DFT results

Ca2YCu3 (P4/mmm); r²SCAN; formation enthalpy: -0.08 eV atom⁻¹
strontium magnesium pyrophosphate (P2<sub>1</sub>/c, No. 14); r²SCAN; single-axis rms displacement u<sub>rms</sub> (Sr, 0 K): 0.042 Å; single-axis rms displacement u<sub>rms</sub> (Mg, 0 K): 0.052 Å; single-axis rms displacement u<sub>rms</sub> (P, 0 K): 0.041 Å; single-axis rms displacement u<sub>rms</sub> (O, 0 K): 0.059 Å
Ac<sub>4</sub>SeS<sub>5</sub> (Immm, No. 71); r2SCAN+rVV10; E_above_hull: 112 meV/atom; cohesive energy (E<sub>coh</sub>): 5.76 eV atom⁻¹; mass per unit volume: 5.99 g/cm³; spin-orbit-corrected formation energy per atom: -2.416 eV atom⁻¹
K3Zn2F7 (I4/mmm), F vacancy, site 2b at 0 0 0.5; r2SCAN with HSE06 band edges; zero-phonon line for hole capture in charge state -1: 4.57 eV; reorganization energy for hole capture by the q = -1 defect: 2.24 eV; mean phonon energy of the q → q + 1 hole-capture transition with q = -1: 36 meV; HR factor S, lower limit (h⁺ capture, charge state -1): 62.7; classical barrier for nonradiative hole capture in charge state -1: 0.60 eV; luminescence band maximum for radiative capture of a hole by the defect with charge -1: 2.33 eV
γ-zinc orthophosphate (P2<sub>1</sub>/c, No. 14), neutral Zn vacancy (V<sub>Zn</sub>), Wyckoff 4e, x = 0.04, y = 0.14, z = 0.62, zinc-rich growth conditions; r²SCAN; unrelaxed E<sub>form</sub>: 7.23 eV; total magnetic moment change ΔM: 2 Bohr magnetons
YOsH<sub>5</sub> (Cmcm, No. 63); r²SCAN; electron effective mass along the c axis: 0.31 m0; effective electron mass in the b direction: 1.3 m0; effective electron mass in the a direction: 3.4 m0
epsilon-titanium monoxide, under biaxial strain of +0.75% in the (0001) plane; GFN1-xTB (tight binding); atomic volume: 10.2 A^3/atom; vs measured: unstrained TiO (Fm-3m): volume 9.89 Å³/atom (diffraction)
C6H14CuO8 (P21/c); r2SCAN+rVV10; electron DOS mass m<sub>de</sub>: 3.4 m0; electron effective density of states (Nc) at 300 K: 1.6e+20 cm^-3; E(next same-spin CB) − E(lowest CB): 0.00 eV; separation between the spin-up and spin-down conduction band minima: 2.97 eV; valence band DOS mass: 18 m0; valence band effective density of states N<sub>v</sub> at 300 K: 1.9e+21 cm^-3
strontium hydrogen selenite (P-1, No. 2), positive charge carriers (holes); r2SCAN with spin–orbit coupling; (PF/τ)_max (300 K): 5.6 ×10¹⁰ W/(m K² s); (PF/τ)_max (600 K): 9.0 ×10¹⁰ W/(m K² s); (PF/τ)_max (900 K): 10 ×10¹⁰ W/(m K² s)
CrAu<sub>3</sub> (Pm-3m, No. 221), under biaxial strain of +1% in the (001) plane; HSE; DOS within ~0.2 eV of E<sub>F</sub>: 0.245 states/eV per atom; spin polarisation in the vicinity of the Fermi level: -33.23 %; maximum local spin moment: 4.160 Bohr magnetons
cadmium diphosphide (I4<sub>1</sub>22, No. 98), Si substitutional on P (Si<sub>P</sub>), at the defect's most favorable μ limit; r2SCAN with HSE06 band edges; formation energy in the +1 charge state with the Fermi level at the valence band maximum: 1.85 eV; formation energy in the -1 charge state with the Fermi level at the valence band maximum: 2.23 eV
BaIrZn<sub>3</sub> (Pm-3m, No. 221); r²SCAN; unscreened Drude plasma frequency ħω_p: 4.51 eV; lowest plasmon excitation energy: 12.16 eV; α<sub>s</sub> (opaque sample): 58 %; VLT (10 nm film): 50 %; mean imaginary part of the interband dielectric function from 800 to 2500 nm: 4.7
Mg<sub>5</sub>VO<sub>6</sub> (P-3m1, No. 164); r²SCAN; mass per unit volume: 3.96 g/cm³; decomposition energy (negative if stable): 6 meV/atom; cohesive energy (E<sub>coh</sub>): 5.37 eV atom⁻¹
tetragonal AgTcO<sub>4</sub>(001) deposited on monoclinic TaON(100); r2SCAN+rVV10; work of interfacial separation: 1.40 J m-2; closest atomic contact across the interface: 2.16 Å; interface dipole: -1.09 eV
Ti<sub>2</sub>NbC<sub>3</sub> (Pnma, No. 62); PBEsol+DMFT at 600 K with a fixed double counting, paramagnetic; gap in the paramagnetic DMFT spectral function: 0.0 eV; m*/m<sub>DFT</sub> from DMFT: 1.07; Sommerfeld parameter γ per f.u. in dynamical mean-field theory (DMFT): 3.8 mJ/(mol K²); instantaneous local moment from dynamical mean-field theory: 1.639 Bohr magnetons; long-lived local magnetic moment (DMFT): 0.07 Bohr magnetons
Y<sub>4</sub>N<sub>3</sub>F (Cmmm, No. 65); r²SCAN; formation enthalpy: -2.12 eV atom⁻¹